## K₃LiBr₄ (space group No. 221)
DFT (PBEsol) results
formation energy per atom: -1.7 eV atom⁻¹

## Zr₄GaC₃ (space group No. 166)
DFT (r2SCAN) results
net spin moment: 0.0 μB per atom

## MgV₄O₅ (space group No. 139)
DFT (r2SCAN) results
crystal density: 5.21 g/cm³
energy of cohesion: 5.81 eV atom⁻¹

## calcium nickel nitride (space group No. 187)
DFT (r2SCAN) results
volume per atom: 18 Å³ per atom
experimental value: CaNiN (P42/mmc): volume = 14.98 Å³/atom (diffraction)

## TaMo (space group P4/mmm), 3 + 3 superlattice
WC results
D(E) averaged from about 0.4 eV below to about 0.4 eV above EF: 0.656 states/eV per atom

## B2 YZn, uniaxial strain ε = +3% along [001]
DFT (r2SCAN) results
remark: without LO-TO splitting
highest optical phonon frequency at Γ: 145 cm-1

## Ti₄Tc₂C₅ (space group No. 164)
phonons alone in r2SCAN, at 300 K results
electron mean free path λ at 300 K (r2SCAN): 3.9 nm

## HoCu₃S₃ (space group No. 148)
r2SCAN+rVV10 results
remark: 4f moments left out
net spin moment: 0.0 μB per atom

## MgCdPb (space group No. 99)
r2SCAN, from the optical spectrum results
ħω_p (Drude): 6.56 eV

## potassium nickel trichloride (space group No. 74)
r2SCAN+U results
maximum local moment m_max: 1.65 μ_B
net magnetization: 0.00 T
energy gain of the FM state over the most stable alternative spin configuration: -115 meV per magnetic atom

## GaAl₃O₆ (space group No. 146), gap: G0W0
the Bethe-Salpeter equation (on r2SCAN's bands) results
Bethe-Salpeter binding energy Eb of the first singlet exciton: 0.493 eV
energy of the first bright exciton relative to the lowest singlet exciton: 0.000 meV
splitting between the lowest singlet and the first non-dark singlet: 0.000 meV
total oscillator strength density of the lowest-lying bright exciton: 1.89 per nm³
lowest bright exciton oscillator strength for optimally polarised light: 2.8 per nm³
ΔEST: 138.2 meV

## ScAl2Si2 (space group P-3m1)
DFT (r2SCAN) results
net spin moment: 0.0 μB per atom

## InGa₂AlAs₄ (space group No. 31)
r2SCAN+rVV10 results
net spin moment: 0.0 μB per atom

## KRu₂Ge₂ (space group No. 70)
DFT (r2SCAN) results
crystal density: 6.09 g/cm³
decomposition energy ΔEd (compound minus competing phases): 84 meV/atom
energy of cohesion: 4.38 eV atom⁻¹
electronic density of states at the Fermi level N(EF): 0.45 per eV per atom

## Nb₂CN (space group No. 166)
DFT (r2SCAN) results
volume per atom: 11 Å³ per atom

## NaCl-type sodium iodide, 1.5 GPa
GW (G₀W₀@PBE) results
calculated direct band gap: 5.826 eV
experimental value: NaI (Fm-3m) at ambient pressure: band gap = 6.0 eV

## lithium borocarbide (space group No. 194)
DFT (PBEsol) results
remark: doubtful
lowest Γ-point phonon frequency excluding acoustic modes (imaginary reported as negative): 178.6 cm-1
lattice thermal conductivity parallel to c (300 K): 23.52 W/m·K

## B₃N₂P (space group No. 119)
DFT (PBE) results
calculated band gap: 1.3 eV

## BaSr2TiO5 (space group Immm)
DFT (r2SCAN) results
crystal density: 5.37 g/cm³
decomposition energy ΔEd (compound minus competing phases): 29 meV/atom
energy of cohesion: 5.94 eV atom⁻¹

## Cs₃Cr₂Br₉ (space group No. 160)
DFT (PBE) results
net spin moment: 0.0 μB per atom

## RbPt3B2 (space group P6/mmm)
DFT (r2SCAN) results
calculated band gap: 0.0 eV

## PdNiSi (space group P-62m), (10-10) surface, 21.3 Å film
DFT (PBE) results
calculated band gap: 0.0 eV

## Mo₂Se (space group No. 129)
r2SCAN+rVV10 results
current spin polarisation (positive for majority spin): 0.0 %
root mean square Fermi velocity: 4.61 10⁵ m/s
lowest plasma frequency ωp along any direction: 1.57 eV
ρλ product: 11.9 10⁻¹⁶ Ω m²
ρλ along the best axis: 8.5 10⁻¹⁶ Ω m²
ρλ figure of merit along the least favorable axis: 63.9 10⁻¹⁶ Ω m²

## Ba₂Bi (space group No. 139)
r2SCAN+rVV10 results
crystal density: 6.04 g/cm³
decomposition energy ΔEd (compound minus competing phases): 20 meV/atom
energy of cohesion: 3.34 eV atom⁻¹
electronic density of states at the Fermi level N(EF): 0.41 per eV per atom

## L12 scandium trialuminide (space group No. 221)
DFT (LDA) results
lowest Γ-point phonon frequency excluding acoustic modes (imaginary reported as negative): 242.9 cm-1

## lithium fluoride (space group No. 225)
PBEsol+D3(BJ) results
volume per atom: 8 Å³ per atom
experimental value: volume = 8.17 Å³/atom (diffraction)

## MgCd₂Tl (space group No. 225)
DFT (r2SCAN) results
net spin moment: 0.0 μB per atom

## NaTi2Se3 (space group P-3m1)
a learned potential, harmonic, on a structure that the potential relaxed and DFT didn't results
lowest Γ-point optical phonon frequency from a machine-learned potential (negative if imaginary): 97 cm-1
ML-potential frequency of the top Gamma-point phonon excluding the LO shift: 272 cm-1
lowest phonon frequency at cell-doubling wavevectors from a machine-learning potential (negative if imaginary): -104 cm-1
largest imaginary phonon frequency from a machine-learning potential (given as negative, 0 if none): -104 cm-1
highest phonon frequency from a machine-learned interatomic potential: 282 cm-1

## HfSeTe, free-standing 2D crystal, bilayer, one layer rotated by 180°, Te directly above Te
vdW-DF2 results
adhesion energy between the two layers: 0.230 J/m²

## ytterbium oxybromide (space group No. 129)
r2SCAN+rVV10 results
crystal density: 7.65 g/cm³
decomposition energy ΔEd (compound minus competing phases): 5 meV/atom
energy of cohesion: 5.07 eV atom⁻¹
experimental value: density = 7.504 g/cm³

## Pd₂Te₂I (space group No. 164)
r2SCAN+rVV10, from the Fermi surface results
average plasma frequency: 4.32 eV

## rock-salt NaBr (space group Fm-3m), at 2 GPa
DFT (r2SCAN) results
me*: 0.31 m0